Calculated properties

MgTe (P4/nmm) was studied in r²SCAN+rVV10, where its energy above the convex hull equals 96 meV per atom, its cohesive energy of the solid equals 3.09 eV/atom, its mass per unit volume equals 4.01 g/cc and its formation enthalpy with spin-orbit coupling equals -0.924 eV/atom. Measurements on MgTe (P63mc) find a formation enthalpy of -1.08 eV/atom (powder, tabulated experimental enthalpy). Measurements on MgTe (phase not stated) find a cohesive energy of 571 kJ/mol (heats of formation) and a density of 3.86 g/cm³. Within r²SCAN+U+rVV10, Br6 Cs1 U1 V1 (P312, no. 149) is found to have an energy above the convex hull of 88 meV per atom, a mass per unit volume of 4.20 g/cc and a formation enthalpy with spin-orbit coupling of -1.576 eV/atom. Sr2MgBiSb (Cmc21) was studied in r²SCAN+rVV10, where its energy above the convex hull equals 1 meV per atom, its cohesive energy of the solid equals 3.25 eV/atom, its mass per unit volume equals 5.08 g/cc and its formation enthalpy with spin-orbit coupling equals -1.032 eV/atom. Within r2SCAN meta-GGA, Pd1 S8 V4 (I4̄m2, no. 119) is found to have an energy above the convex hull of 61 meV per atom, a cohesive energy of the solid of 4.55 eV/atom and a mass per unit volume of 4.10 g/cc. Co1 O6 Os1 Sr1 (P312, no. 149) was studied in r²SCAN+U, where its energy above the convex hull equals 20 meV per atom, its mass per unit volume equals 6.13 g/cc and its formation enthalpy with spin-orbit coupling equals -1.711 eV/atom. Within r2SCAN meta-GGA, Cs2 Li14 O14 Pb3 (Immm, no. 71) is found to have an energy above the convex hull of 0.0 meV per atom, a cohesive energy of the solid of 3.93 eV/atom, a mass per unit volume of 5.29 g/cc and a formation enthalpy with spin-orbit coupling of -1.739 eV/atom. Within r²SCAN+rVV10, I6 Pu1 Y1 (C2, no. 5) is found to have an energy above the convex hull of 8 meV per atom, a cohesive energy of the solid of 3.61 eV/atom, a mass per unit volume of 5.20 g/cc and a formation enthalpy with spin-orbit coupling of -1.482 eV/atom. CuScTe2 (C2/m) was studied in r²SCAN+rVV10, where its energy above the convex hull equals 14 meV per atom, its cohesive energy of the solid equals 4.25 eV/atom, its mass per unit volume equals 6.04 g/cc and its formation enthalpy with spin-orbit coupling equals -0.902 eV/atom. Li1 Na1 S2 Zn1 (P3m1, no. 156) was studied in r2SCAN meta-GGA, where its energy above the convex hull equals 0.0 meV per atom, its cohesive energy of the solid equals 3.26 eV/atom and its mass per unit volume equals 2.91 g/cc. Experiment gives Li1 Na1 S2 Zn1 (P-3m1) a density of 2.885 g/cm³ (calculated from X-ray cell). Within r²SCAN+rVV10, Ag1 Br6 Np1 Tl1 (P3̄1c, no. 163) is found to have an energy above the convex hull of 31 meV per atom, a cohesive energy of the solid of 3.36 eV/atom, a mass per unit volume of 5.45 g/cc and a formation enthalpy with spin-orbit coupling of -1.183 eV/atom. Within r²SCAN+rVV10, Ag1 Cl6 Sr2 (P2₁/c, no. 14) is found to have an energy above the convex hull of 14 meV per atom, a cohesive energy of the solid of 3.79 eV/atom and a mass per unit volume of 3.62 g/cc. F4 Lu1 Rb1 (Cmcm, no. 63) was studied in r2SCAN meta-GGA, where its energy above the convex hull equals 53 meV per atom, its cohesive energy of the solid equals 5.34 eV/atom and its mass per unit volume equals 4.75 g/cc. Ba1 Na2 S2 (P3̄m1, no. 164) was studied in r²SCAN+rVV10, where its energy above the convex hull equals 6 meV per atom, its cohesive energy of the solid equals 3.86 eV/atom and its mass per unit volume equals 3.08 g/cc. Within r²SCAN+rVV10, Cd3In2Cl8 (C2/m) is found to have an energy above the convex hull of 39 meV per atom, a cohesive energy of the solid of 2.79 eV/atom and a mass per unit volume of 3.74 g/cc. Within r²SCAN+rVV10, F4 H2 Sn1 (Cc, no. 9) is found to have an energy above the convex hull of 44 meV per atom, a cohesive energy of the solid of 3.64 eV/atom, a mass per unit volume of 3.58 g/cc and a formation enthalpy with spin-orbit coupling of -1.961 eV/atom. Within r²SCAN+rVV10, Cl8 K3 Pb2 (P1̄, no. 2) is found to have an energy above the convex hull of 107 meV per atom, a cohesive energy of the solid of 3.16 eV/atom, a mass per unit volume of 2.86 g/cc and a formation enthalpy with spin-orbit coupling of -1.622 eV/atom.